1. Ga1 Ge5 Ni1 Y2 (space group Amm2): DFT-r2SCAN Ga 4p orbital occupancy per atom 2.1, occupied Ga 4p band center relative to the Fermi level -3.72 eV, Ge 4s orbital occupancy per atom 1.4, occupied Ge 4s band center relative to the Fermi level -8.47 eV, Ge 4p orbital occupancy per atom 2.7, occupied Ge 4p band center relative to the Fermi level -3.01 eV
2. Cu2 Hf1 S1 Te2 (space group C2/m): r²SCAN shifted to the HSE06 gap real part of the refractive index for E ∥ b at 589 nm 2.89, n(589 nm) at 40° from the a axis 3.33, 589 nm refractive index for polarization 26° off the c-axis 3.71
3. La1 Mg3 Y2 (space group P4/mmm): DFT-r2SCAN density of states at the Fermi energy 1.27 per eV per atom
4. Ca2NiMnO6 (space group P312): r²SCAN+U and HSE06 maximum squared thickness-shear coupling factor 0.3 %, maximum effective transverse piezoelectric coefficient e31,f 0.22 C/m2, maximum piezoelectric energy-harvesting figure of merit (FOM) 0.69 GPa
5. monoclinic Y₂MoO₆ (100) on cubic CeO₂ (110): r²SCAN+rVV10 ideal work of separation 0.995 J/m2, minimum distance across the interface d_min 2.20 Å, dipole potential step across the interface 1.85 eV
6. ordered Cs₁.₂₅Rb₀.₇₅Te (space group Pm): DFT-r2SCAN mean high-frequency relative permittivity 3.727, isotropically averaged refractive index n(λ → ∞) 1.930
7. Ag1 Pd1 Si2 Y1 (space group I-4m2): DFT-r2SCAN C_abs/V of a small sphere in water (400–700 nm) 20 μm²/μm³, C_abs/V of a small sphere in water (700–1350 nm) 7.4 μm²/μm³
8. S6 Se2 Sn3 Zr1 (space group C2/m): PET-OMat-S (machine-learned potential) lowest optical phonon frequency at Γ (imaginary shown as negative) 18.49 1/cm
9. C1 La2 Mg1 Ru1 (space group P4/mmm): DFT-r2SCAN plasma frequency ωp 3.58 eV, √⟨v_F²⟩ 4.59 ×10⁵ m/s, ρ0λ product 19.4 ×10⁻¹⁶ Ω m², lowest free-carrier plasma energy 3.39 eV, maximum plasma frequency 3.93 eV, ρλ along the most favorable axis 16.8 ×10⁻¹⁶ Ω m²
10. La2S5 (space group Immm): r²SCAN+rVV10 mass per unit volume 3.76 g/cm^3, cohesive energy (E_coh) 4.96 eV atom⁻¹
11. As2 C1 K2 (space group C2/m): r²SCAN+D3(BJ) hole effective mass (harmonic mean over directions) 1.145 m₀
12. CdInSbTe (space group R3m), (11-20) surface: DFT-r2SCAN E_vac − E_VBM 5.11 eV
13. Ag2 As1 Cu1 S4 (space group I-4): DFT-r2SCAN E above hull 13 meV atom⁻¹, cohesive energy (E_coh) 3.23 eV atom⁻¹, mass per unit volume 4.77 g/cm^3
14. Cu2HgSiS4 (space group I-42m): DFT-PBEsol hole effective mass (harmonic mean over directions) 0.332 m₀, arithmetic mean of the Voigt and Reuss shear moduli 30.22 GPa, Young's modulus (Voigt–Reuss–Hill average) 81.02 GPa, second-order elastic constant C11 112.1 GPa, second-order elastic constant C12 74.74 GPa
15. Cu1 Fe1 O12 V4 (space group C2): DFT-HSE06 maximum absolute local magnetic moment on Fe (atomic-sphere integration) 4.03 Bohr magnetons
16. rock-salt niobium(III) nitride: DFT-r2SCAN K0 325 GPa [observed: bulk modulus 348 GPa]
17. Al1 In8(100) (space group I4/mmm), 20.3 Å film: DFT (LDA) average DOS within approximately ±0.2 eV of the Fermi level 0.469 states/eV per atom
18. Bi2 Ni1 Pd8 Pt1 (space group C2/m), at 3 GPa: PET-MAD-S 1.6 (machine-learned potential) (remark: without LO-TO splitting) highest-frequency Γ mode without LO–TO splitting 196 1/cm
19. C₆H₃ClN₃S₂Se₂ (space group P2₁2₁2₁): r²SCAN+rVV10 average Bader charge of C 0.39 e, average Bader charge of H 0.06 e, average Bader charge of N -1.34 e, average Bader charge of Se 0.34 e, average Bader charge of S 0.51 e, average Bader charge of Cl -0.22 e
20. LiB2C2 (space group Pnnm), spin-orbit: if heavy: DFT-r2SCAN logarithmically averaged phonon energy ħω_log 51.8 meV, London magnetic penetration depth of the defect-free crystal (r2SCAN plus any SOC correction) 57 nm, coherence length ξ of the defect-free superconductor from r2SCAN, with any correction for spin-orbit interaction 20 nm, relative spread of the superconducting gap over the Fermi surface (r2SCAN, with any SOC correction) 120 %, λep⟨(ħω)²⟩ in r²SCAN, including any correction for spin–orbit coupling 4454 meV²
21. Cu1 Ir2 Mg1 Sc4 (space group R-3m): DFT-r2SCAN (ρλ)_max (worst transport axis) 16.0 ×10⁻¹⁶ Ω m²
22. WZ gallium monoarsenide: DFT-r2SCAN maximum longitudinal piezoelectric modulus e 0.31 C/m2, maximum d33 over all directions 2.2 pC/N, max. piezo charge constant d (shear mode) 2.7 pC/N, hydrostatic piezoelectric strain coefficient (magnitude) 0.6 pC/N, effective g33 along the optimum direction 18.2 mV m/N, maximum thickness-mode electromechanical coupling coefficient k_t² 0.5 %
23. wurtzite InN (space group P63mc), Mg on In's site, in equilibrium with the phases into which the crystal would decompose: r²SCAN with HSE06 band edges defect formation energy E^f for a mid-gap Fermi level 1.49 eV
24. HgC₃NH₄Cl₂ (space group P-1): r²SCAN+rVV10 calculated Eg^dir 2.99 eV, calculated Eg^SOC 2.85 eV
25. CsLiH2 (space group R3m): PBEsol+D4 electron effective mass m* 0.58 m₀
26. Cs1 Hg4 I1 (space group F-43m): DFT-r2SCAN energy separation between the two highest valence bands 0.00 eV
27. ferroelectric orthorhombic hafnium(IV) oxide, P at an interstitial site: DD-RSH-CAM ε(3−/−) − Ev 5.00 eV, Ec − ε(3−/−) 2.18 eV
28. tetragonal potassium tetrahydridoborate, Li at an interstitial site, in equilibrium with the phases into which the crystal would decompose: r²SCAN with HSE06 band edges (remark: further charges may be stable) defect formation energy E^f for a mid-gap Fermi level -0.35 eV
29. CrPd4 (space group I4/m), (110) surface, 4.3 Å film: PBEsol+DMFT (remark: not the ground state) long-time d-shell moment in the paramagnet (maximum over sites) 4.323 Bohr magnetons, instantaneous d-shell moment (maximum over sites) 4.412 Bohr magnetons
30. Li2MgZnAs2 (space group P-4m2): PET-OMat-S (machine-learned potential) ΔHf -0.62 eV atom⁻¹
31. C2 Cu1 Li1 (space group P4/mmm): DFT-PBEsol second-order elastic constant C33 574.5 GPa, second-order elastic constant C44 2.26 GPa, ν (Hill average) 0.293
32. Co2 Nb1 Si1 (space group Fm-3m): DFT (LDA) ΔHf -0.43 eV atom⁻¹